First-principles data

formula  space group  case  experimental value  theory  remark  result
orthorhombic ferric antimonate  Pnc2  transition: Néel  -  r²SCAN+U fit to orders  -  MFA antiferromagnetic transition temperature T_N by energy-mapping analysis 301 K; paramagnetic Curie temperature θ_p by total-energy mapping of magnetic orders -352 K; magnon bandwidth from energy mapping 33 meV; magnon velocity from energy mapping 13.8 km/s
rhombohedral magnesium ferrite  R3m  -  MgFe2O4 (P4122): volume 9.98 Å³/atom (diffraction)  DFT (r2SCAN)  -  mean atomic volume 10.6 A^3/atom
trigonal indium aluminum arsenide (InAl2As3)  P3m1  -  -  DFT-PBEsol  without LO-TO splitting  highest Γ-point phonon frequency 363 cm^-1
rhombohedral MgAl2SiO6  R3  -  -  DFT (r2SCAN)  -  mass density 3.95 g/cc; energy above the convex hull of competing phases 111 meV/atom; crystal binding energy relative to isolated atoms 6.14 eV/atom
NbIr3  Pm-3m  -  -  DFT-PBEsol  without LO-TO splitting  highest Γ-point phonon frequency 174 cm^-1
hexagonal iron nickel phosphide (FeNiP)  P-62m  -  -  DFT (r2SCAN)  -  largest local moment 2.63 Bohr magnetons; μ_0M 0.00 T; magnitude of the spin polarization at the Fermi level 0.0 %; lowest energy among non-FM spin configurations, referenced to FM -65 meV per magnetic atom
Cs2YGaBr6  Fm-3m  -  -  r²SCAN+rVV10  -  theoretical energy gap 3.25 eV
γ′-GaSe  R-3m  -  GaSe (hexagonal): density 5.03 g/cm³ (300 K); GaSe (phase not stated): smallest direct gap 2.0 eV (single crystal, 298 K, E0 reflection peak at zone centre, same for both polarizations)  HSE06+D3  -  theoretical minimum direct band gap 1.67 eV; mass density 5.19 g/cc; energy above the convex hull of competing phases -85 meV/atom
TiNbNO3  P21  -  -  MACE-MPA-0 (machine-learned potential)  -  mean atomic volume 10.7 A^3/atom
hexagonal zirconium lead nitride (Zr2PbN)  P63/mmc  -  -  DFT (r2SCAN)  -  mean atomic volume 17.9 A^3/atom
tetragonal Pb3SnSeTe3  P4/mmm  -  -  DFT-PBE  -  K_0 41 GPa
BN  P-6m2  C substituting for N (site 1 of 2), 3.12% C  -  rVV10  -  total magnetization of the cell 1 Bohr magnetons; largest single-site spin moment (m_max) 0.210 Bohr magnetons
Ti3Co5B2  P4/mbm  -  -  DFT-PBE  -  mass density 7.03 g/cc; crystal binding energy relative to isolated atoms 5.91 eV/atom; total DOS at the Fermi energy 0.64 per eV per atom
211 MAX phase Nb2AlC  -  uniaxial strain ∥ [0001]: +2.4%  -  DFT-PBEsol  -  density of states within about 0.2 eV of the Fermi energy 0.400 states/eV per atom; strain energy 5.874 meV/atom; applied uniaxial stress (σ > 0 for tension) 5.607 GPa
orthorhombic tungsten niobium vanadium oxide (WNb2VO8)  Pmmm  -  -  DFT-PBE  -  mean separation ⟨d⟩ between niobium and its 6 closest neighbors 2.045 Å
triclinic tantalum niobium oxide (TaNbO5)  P-1  -  -  r²SCAN+D4  -  total magnetic moment per atom 0.00 μ_B/atom
rhombohedral rubidium rhodium telluride (RbRhTe2)  R-3m  -  -  r²SCAN+rVV10  -  total magnetic moment per atom 0.00 μ_B/atom
SrNi2As2  I4/mmm  element: Ni  -  PBEsol, harmonic  -  lowest Γ-point optical phonon frequency (PBEsol, negative if imaginary) -27 cm^-1; highest Γ-point phonon frequency without LO-TO splitting (PBEsol) 237 cm^-1; PBEsol-calculated frequency of the lowest-lying cell-doubling phonon (negative for an unstable mode) -10 cm^-1; PBEsol minimum phonon frequency ω_min (negative if imaginary, otherwise set to 0) -30 cm^-1; highest phonon frequency calculated with PBEsol 237 cm^-1
fluorite cadmium difluoride  -  -  C44 21.8 GPa, Poisson's ratio 0.358 (fluorite, 295 K, Hill average of single-crystal constants, ultrasonic pulse), longitudinal speed of sound 4.829 km/s (fluorite, 295 K, Hill average of single-crystal constants, ultrasonic pulse), transverse speed of sound 2.26 km/s (fluorite, 295 K, Hill average of single-crystal constants, ultrasonic pulse), Debye temperature 328 K  DFT-PBEsol  -  c44 21.69 GPa; polycrystalline Poisson's ratio ν (Hill average) 0.368; longitudinal wave speed c_L in a polycrystal 4.887 km/s; polycrystalline transverse sound velocity 2.231 km/s; Θ_D (elastic) 317.7 K
tetragonal sodium thallium aluminum sulfide (Na2TlAlS4)  I-4  -  -  a calculation of effective masses (r²SCAN on HSE06's structure, without spin-orbit coupling)  -  average hole effective mass 2.04 m_e; conduction-band density of states effective mass 0.45 m_e; electron effective mass in the lightest direction 0.48 m_e; heaviest principal electron mass 0.49 m_e; interband spacing to the next-higher band at the electron band edge 2.12 eV; density of states effective mass of holes m_dh 3.51 m_e
trigonal yttrium aluminum nitride (YAlN2)  P3m1  -  -  PET-MAD-S 1.6 (machine-learned potential)  -  Hill-averaged shear modulus G_H 42.45 GPa; modulus of elasticity (Hill average) 115.5 GPa; c11 198.1 GPa; c12 90.38 GPa; c13 115.2 GPa; c33 211.3 GPa
molysite (iron trichloride)  -  -  ordered moment 4.3 μB (for Fe, 4.2 K, neutron diffraction)  DFT (r2SCAN)  -  largest local moment 3.97 Bohr magnetons; μ_0M 0.00 T; lowest energy among non-FM spin configurations, referenced to FM -6 meV per magnetic atom
trigonal Ag-Au-In-Sn compound Ag3Au3InSn  P3m1  (2+2) SL  -  DFT (LDA)  -  theoretical energy gap 0.00 eV
HfNiGe  F-43m  on the lattice of HfNiSn  -  hybrid DFT (HSE06)  -  theoretical energy gap 0.59 eV